Formation energy: calculated and measured

### BiTeCl (P63mc)
| source | value | notes |
|---|---|---|
| DFT-LDA | -0.654 eV/atom | calculated |
| DFT (PBEsol) | -0.603 eV/atom | calculated |
| HSE06 hybrid DFT | -0.631 eV/atom | calculated |
| PBE0 | -0.638 eV/atom | calculated |
| r2SCAN meta-GGA | -0.696 eV/atom | calculated |
| expt. | -165.2 kJ/mol, or -0.5709 eV/atom | formation enthalpy, 298 K, from decomposition vapour pressure data |
| expt. | -165 kJ/mol, or -0.571 eV per atom | formation enthalpy, at 298 K, from vapour pressures |

### Bi2GeTe4 (R-3m)
| source | value | notes |
|---|---|---|
| DFT (PBEsol) | -0.181 eV/atom | calculated |
| SCAN+rVV10 | -0.118 eV/atom | calculated |
| r2SCAN meta-GGA | -0.189 eV/atom | calculated |
| DFT (PBE) | -0.012 eV/atom | calculated |
| DFT-LDA | -0.177 eV/atom | calculated |
| expt. | -114 kJ/mol, or -0.169 eV/atom | formation enthalpy |
| expt. | -149.8 kJ/mol, or -0.2218 eV/atom | formation enthalpy, powder, 298 K, EMF of concentration cells |

### lanarkite-type Pb2MoO5
| source | value | notes |
|---|---|---|
| r2SCAN meta-GGA | -1.796 eV/atom | calculated |
| DFT (PBEsol) | -1.704 eV/atom | calculated |
| DFT (PBE) | -1.673 eV/atom | calculated |
| HSEsol | -1.622 eV/atom | calculated |
| rev-vdW-DF2 | -1.759 eV/atom | calculated |
| expt. | -1274 kJ/mol, or -1.651 eV/atom | formation enthalpy, 298.15 K, solution calorimetry |

### Cr3Si (Pm-3n)
| source | value | notes |
|---|---|---|
| PBE0 | -0.049 eV/atom | calculated |
| DFT-LDA | -0.402 eV/atom | calculated |
| r2SCAN meta-GGA | -0.161 eV/atom | calculated |
| HSE06 hybrid DFT | 0.442 eV/atom | calculated |
| DFT (PBE) | -0.341 eV/atom | calculated |
| expt. | -30 kcal/mol, or -0.325 eV/atom | formation enthalpy, 298 K |
| expt. | -138.1 kJ/mol, or -0.35776 eV/atom | formation enthalpy |

### AlB2-type ZrB2 (P6/mmm)
| source | value | notes |
|---|---|---|
| DFT (PBE) | -1.019 eV/atom | calculated |
| DFT-LDA | -1.102 eV/atom | calculated |
| PBE0 | -1.117 eV/atom | calculated |
| DFT (PBEsol) | -1.083 eV/atom | calculated |
| MS2 | -1.03 eV/atom | calculated |
| expt. | -322.6 kJ/mol, or -1.115 eV/atom | formation enthalpy, C32, 298 K |

### NiCl2·2H2O (C2/m)
| source | value | notes |
|---|---|---|
| r2SCAN+U+rVV10 | -1.084 eV/atom | calculated |
| expt. | -220.4 kcal/mol for NiCl2(H2O)2, or -1.062 eV/atom | formation enthalpy, 298.15 K |
| expt. | -220.8 kcal/mol for NiCl2(H2O)2, or -1.064 eV/atom | formation enthalpy, 298 K |

### orthorhombic HoFeO3
| source | value | notes |
|---|---|---|
| PBE0 | -2.796 eV/atom | calculated |
| HSE06 hybrid DFT | -2.778 eV/atom | calculated |
| r2SCAN meta-GGA | -2.85 eV/atom | calculated |
| DFT-LDA | -2.776 eV/atom | calculated |
| DFT (PBE) | -2.432 eV/atom | calculated |
| expt. | -1389 kJ/mol, or -2.879 eV/atom | formation enthalpy, compiled experimental thermochemistry |

### B2 TiRu (Pm-3m)
| source | value | notes |
|---|---|---|
| DFT (PBE) | -0.751 eV/atom | calculated |
| r2SCAN meta-GGA | -0.846 eV/atom | calculated |
| DFT-LDA | -0.762 eV/atom | calculated |
| SevenNet-l3i5 (machine-learned potential) | -0.793 eV/atom | calculated |
| DFT (PBEsol) | -0.751 eV/atom | calculated |
| expt. | -154 kJ/mol, or -0.7981 eV/atom | formation enthalpy, calorimetry |
| expt. | -154 kJ/mol, or -0.798 eV per atom | formation enthalpy, by calorimetry |

### Heusler Co2MnGa (Fm-3m)
| source | value | notes |
|---|---|---|
| DFT (PBEsol) | -0.252 eV/atom | calculated |
| DFT-LDA | -0.221 eV/atom | calculated |
| rVV10 | -0.215 eV/atom | calculated |
| MACE-MPA-0 (machine-learned potential) | -0.257 eV/atom | calculated |
| DFT (PBE) | -0.212 eV/atom | calculated |
| expt. | -120 kJ/mol, or -0.312 eV/atom | formation enthalpy, powder, 298 K, high-temperature direct synthesis calorimetry |

### Sb2S3 (Pnma)
| source | value | notes |
|---|---|---|
| DFT-LDA | -0.338 eV/atom | calculated |
| SevenNet-l3i5+D3(BJ) (machine-learned potential) | -0.392 eV/atom | calculated |
| PBE+D3(BJ) | -0.385 eV/atom | calculated |
| MACE-MPA-0+D3(BJ) (machine-learned potential) | -0.389 eV/atom | calculated |
| HSE06+D3 | -0.304 eV/atom | calculated |
| expt. | -36 kcal/mol, or -0.312 eV/atom | formation enthalpy, 298 K |
| expt. | -141.8 kJ/mol, or -0.2939 eV/atom | formation enthalpy, 298 K |

### (NH4)2PtCl6 (Fm-3m)
| source | value | notes |
|---|---|---|
| r2SCAN+rVV10 | -0.749 eV/atom | calculated |
| expt. | -984 kJ/mol, or -0.6 eV/atom | formation enthalpy, cubic |
| expt. | -992 kJ/mol, or -0.605 eV/atom | formation enthalpy, 298 K |

### CoBr2·6H2O (C2/m)
| source | value | notes |
|---|---|---|
| r2SCAN+U+rVV10 | -1.049 eV/atom | calculated |
| expt. | -482.8 kcal/mol for CoBr2(H2O)6, or -0.997 eV/atom | formation enthalpy, 298 K |
| expt. | -485.1 kcal/mol for CoBr2(H2O)6, or -1.002 eV/atom | formation enthalpy, 298 K |